Simulation summary

| formula | symmetry | case | method | remark | result | experiment |
|---|---|---|---|---|---|---|
| lithium indium pyrophosphate | P2₁, No. 4 | conduction electrons | HSE06 + spin-orbit coupling | - | thermopower at 600 K for a doping level of 1e+18 cm⁻³ -504 μV/K; thermopower at 600 K for a doping level of 1e+19 cm⁻³ -308 μV/K; thermopower at 600 K for a doping level of 1e+20 cm⁻³ -132 μV/K | - |
| FeOF | P41212 | - | MACE-MPA-0 (machine-learned potential) | not the ground state | V/N 12.4 Å³/atom | - |
| NbTi₈ | I4/mmm, No. 139 | - | r2SCAN | - | mean atoms-in-molecules (AIM) basin volume for Ti 16.1 Å3; mean atoms-in-molecules (AIM) basin volume for Nb 27.9 Å3 | - |
| CoMnAs₂ | Pmc2₁, No. 26 | - | r2SCAN | - | largest sphere-integrated spin magnetic moment 3.26 μ_B; min E(other magnetic orders) − min E(altermagnetic orders) -18 meV per magnetic atom | - |
| La₂O₂Se(0001) [P-3m1] contacted by Cu₃Au(111) [Pm-3m] | - | - | r²SCAN+rVV10 with HSE06 band edges | this method failed a lab check: a barrier's change between two metals on one substrate | Ec − EF at the interface 1.63 eV; EF − Ev at the interface 1.63 eV | - |
| Zr3FeAl5 | P-3m1 | - | r2SCAN | - | bulk modulus K 122 GPa | - |
| Cd₂Ca | Imma, No. 74 | - | r2SCAN | - | g(EF) 0.56 per eV per atom | - |
| Sn₂NiLa₆ | P-62m, No. 189 | - | r2SCAN | - | bulk modulus K 44 GPa | - |
| AuV₄C₂S | P-6m2, No. 187 | - | r2SCAN | - | (Vxx − Vyy)/Vzz at the C site 0.00; S-site Vzz 2.37 ×10²¹ V/m²; (Vxx − Vyy)/Vzz at the S site 0.00; magnitude of the S quadrupole coupling constant 3.97 MHz; highest pure quadrupole resonance frequency of sulfur 1.99 MHz | - |
| wurtzite MgTe | P63mc | +1.8% shear strain between [1-100] and [11-20] | r2SCAN | - | hole effective mass (harmonic mean over directions) 0.507 mₑ; strain energy 0.446 meV atom⁻¹; shear stress σs 0.234 GPa | - |
| MgSm₂Ge₂ | P4/mbm, No. 127 | - | r2SCAN | - | ε2^inter(3 eV) 15; ε2^inter(5 eV) 8.8 | - |
| ordered Ta₀.₅Nb₀.₅S₂ | P-6m2, No. 187 | - | r2SCAN | - | lowest principal plasma energy 0.41 eV; intermediate principal plasma energy normalized to the largest 1; flat-surface solar absorptance 69 %; T_vis (daylight, 10 nm thick film) 71 %; Q_LSP (−ε′/ε″) at 633 nm 0.00; R(633 nm) 24 % | - |
| LiScOSe | I-4m2 | - | r2SCAN | - | energy above the convex hull 89 meV atom⁻¹; cohesive energy 5.23 eV atom⁻¹; crystal density 3.72 g/cm3 | - |
| rutile zinc(II) fluoride | - | - | revTPSS | - | computed lowest direct bandgap 3.58 eV | band gap 7.0 eV |
| TaZrFeO₆ | P4₂nm, No. 102 | - | r²SCAN+U | - | bulk modulus K 216 GPa | - |
| zinc-blende ZnS | F-43m | - | at 0 K, r²SCAN+rVV10 | - | largest linear electro-optic coefficient at constant strain 1.97 pm/V; n³r^S in the optimum orientation 24.9 pm/V; largest clamped electro-optic figure of merit n³r/ε with ε along the field 2.96 pm/V | - |
| VSc₃C₄ | Immm, No. 71 | - | r2SCAN | - | ωp 1.84 eV; Fermi velocity vF (rms) 2.22 ×10⁵ m/s; product of resistivity and mean free path 35.7 ×10⁻¹⁶ Ω m²; minimum plasma frequency 1.66 eV; maximum plasma energy ħω_p 2.11 eV; ρλ product along the best axis 26.8 ×10⁻¹⁶ Ω m² | - |
| Ga₂ZnZr | P4/mmm, No. 123 | P = 1.5 GPa | r2SCAN | - | minimum optical phonon frequency ω_min at the Γ point (imaginary modes negative) 122.5 cm^-1 | - |
| caesium nickel fluoride | R-3m, No. 166 | - | r²SCAN+U | - | electron DOS mass mde 23 mₑ; effective DOS Nc (T = 300 K) 2.7e+21 cm⁻³; gap to the next-higher conduction band in the same spin channel 0.00 eV; hole DOS effective mass 21 mₑ; effective density of states in the valence band at 300 K 2.4e+21 cm⁻³; energy separation to the next valence band of the same spin 0.00 eV | - |
| CmPt₂ | Fd-3m, No. 227 | uniaxially strained by +1% along [111], zero transverse strain | r2SCAN | - | near-Fermi-level density of states (DOS, window half-width ≈ 0.2 eV) 0.397 states/eV per atom; spin polarization near EF 21.37 %; largest local magnetic moment (spin contribution) 6.591 μ_B | - |
| TiSnSe | P4/nmm | - | r2SCAN | - | Se-site Vzz -5.53 ×10²¹ V/m²; (Vxx − Vyy)/Vzz at the Se site 0.00 | - |
| fergusonite cerium orthoniobate | - | - | r²SCAN+U | - | energy above the convex hull 0.0 meV atom⁻¹; crystal density 6.01 g/cm3 | - |
| ZnLiFrS₂ | I-4m2, No. 119 | - | r²SCAN shifted to the HSE06 gap | - | ordinary refractive index at 589 nm 2.20; refractive index for 589 nm light polarised parallel to the c-axis 2.14 | - |
| ordered Mg₇Ga₀.₅Al₀.₅ | Amm2, No. 38 | - | r2SCAN | - | real part of the relative permittivity at 633 nm -34; imaginary permittivity ε″ at 633 nm 13 | - |
| Pt₄Hf₃ | R-3, No. 148 | - | r2SCAN | - | bulk modulus K 203 GPa | - |
| NiSeO3 | Pnma | at 300 K | r²SCAN+U | - | median heat-carrier MFP 22 nm; median group velocity vg of the heat carriers 3.1 km/s; median τph (heat carriers) 6.6 ps | - |
| Ir₂Sc₅ | C2/c, No. 15 | - | r2SCAN | - | computed band gap including spin-orbit coupling 0.00 eV | - |
| BaFe₂P₄O₁₄ | P-1, No. 2 | - | r²SCAN+U | - | V/N 13.5 Å³/atom | volume 13.36 Å³/atom (295 K, diffraction) |
| Cu₄MgLa | F-43m, No. 216 | - | r2SCAN | - | rigidity modulus 34.1 GPa; Young modulus 90.7 GPa; ν 0.33; crystal density 7.02 g/cm3; K 87.9 GPa; universal anisotropy index A^U 0.16 | - |
| Fm-3m RbF(100) on Pm-3m ScF3(100) | - | - | r²SCAN+rVV10 | - | interfacial work of separation 0.872 J/m^2; shortest interatomic distance across the interface 1.94 Å; dipole potential step across the interface -2.13 eV | - |
| Mo₉Se₁₁ | P6₃/m, No. 176 | 300 K | r2SCAN | - | median heat-carrier MFP 61 nm; median group velocity vg of the heat carriers 1.9 km/s; median τph (heat carriers) 28 ps | - |
| AuPd₄La₂Sb₃ | P-4m2, No. 115 | - | r2SCAN | - | (Vxx − Vyy)/Vzz at the La site 0.96 | - |